Calculated properties

cubic perovskite CsCaF$_{3}$ [Pm$\bar{3}$m], under 4 GPa by hybrid DFT (HSE06) -> calculated energy band gap 9.69 eV
HfTa$_{2}$Co$_{2}$Si$_{3}$ [Cmcm] by DFT (PBE) -> magnetization M 0.00 μB/atom
Ba2FeRuO6 [P-6m2], double counting: following, kelvin: 600 by PBEsol+DMFT at 600 K, paramagnetic -> DMFT band gap in the paramagnetic phase 0.8 eV, largest screened local moment along one axis from paramagnetic DMFT 4.6 μB, largest instantaneous local magnetic moment along one axis from DMFT 4.66 μB
NiZrF$_{6}$ [R$\bar{3}$] by r2SCAN+U -> maximum local magnetic moment 1.77 μB, saturation magnetization 0.00 T, energy by which FM order is favored over the best competing order -1.4 meV per magnetic atom
Nb2O5 [Cmmm], no spin by DFT (r2SCAN) -> E$_{f}$ -2.86 eV/atom; vs measured: Nb2O5 (phase not stated): formation enthalpy -1901 kJ/mol (298 K)
TaTiMo$_{2}$ [Fm$\bar{3}$m] by DFT (r2SCAN) -> mean atomic volume 16.2 Å3/atom
Mg$_{4}$Se$_{3}$ [P$\bar{4}$3m] by DFT (r2SCAN) -> magnetization M 0.00 μB/atom
ordered Ge$_{0.5}$Si$_{0.5}$HF$_{3}$ [R3m] by rev-vdW-DF2 -> mean atomic volume 15.7 Å3/atom
cubic BAs [F$\bar{4}$3m], ε_[111] = +1.2%, uniaxial by PET-MAD-S 1.6 (machine-learned potential) -> lowest ω$_{opt}$(Γ) (< 0 if imaginary) 661.2 cm^-1, mean κ$_{lat}$ (T = 300 K) 1194 W/mK, κ$_{ph}$(300 K) perpendicular to the c axis 1195 W/mK, κ$_{L}$,c(300 K) 1192 W/mK, κ$_{l}$,avg (300 K, no isotope scattering) 1365 W/mK; vs measured: BAs (zincblende, F-43m): thermal conductivity 1000 W/(m K) (single crystal, grown by CVT with NH4I); unstrained BAs (F-43m): thermal conductivity 2400 W/(m K) (295 K, nanosecond TDTR with no transducer), thermal conductivity 1500 W/(m K) (295 K, nanosecond TDTR)
Pb$_{3}$CdSe$_{4}$ [R$\bar{3}$m] by PBE0 -> calculated energy band gap 1.38 eV
Ba$_{2}$SnOS$_{3}$ [Ama2] by r2SCAN+rVV10 -> density ρ 4.56 g/cm3, ΔE vs. competing phases 139 meV per atom, atomization energy per atom 4.70 eV/atom
TiTaCu$_{2}$ [Fm$\bar{3}$m], at the lattice parameters of TiTaMo$_{2}$ by r2SCAN+SOC -> DOS within ~0.2 eV of E$_{F}$ 1.247 states/eV per atom, Fermi velocity averaged over the Fermi surface 1.900 10⁵ m/s
Ba$_{3}$Ga$_{2}$Ge$_{4}$O$_{14}$ [P321] by DFT (r2SCAN) -> maximum thickness-extensional electromechanical coupling k_t² 0.9 %, maximum longitudinal piezoelectric coefficient d$_{33}$ 4.1 pC/N, highest longitudinal piezoelectric stress constant 0.38 C/m2, largest thin-film transverse piezoelectric coefficient e31,f 0.55 C/m2, maximum longitudinal piezoelectric voltage coefficient 43.4 mV m/N, maximum piezoelectric energy-harvesting FOM (e$_{31}$,f)²/(ε_0ε_r) 3.3 GPa
PtCuAl$_{2}$ [P$\bar{6}$m2] by DFT (PBEsol) -> calculated energy band gap 0.00 eV
PtF$_{2}$ [Pbca] by DFT (r2SCAN) -> modulus of elasticity in shear 23 GPa, Young's modulus (Y) 65 GPa
delafossite CuGaO2 [R-3m] by hybrid DFT (HSE06) (remark: without LO-TO splitting) -> highest-frequency Γ mode without LO–TO splitting 729 cm^-1; vs measured: highest zone-centre phonon 729 cm⁻¹ (rhombohedral delafossite, Raman spectroscopy)